DFT results

Compound	Symmetry	Case	Method	Result	experiment
trigonal Bi2Po2Te	P-3m1	-	HSE	calculated band gap 0.54 eV	-
beta′-AgMg	-	+0.8% biaxial strain in the (110) plane	PET-OMAD-S (machine-learned potential)	volume 17.8 Å³/atom	unstrained AgMg (Pm-3m): volume 18.00 Å³/atom (diffraction)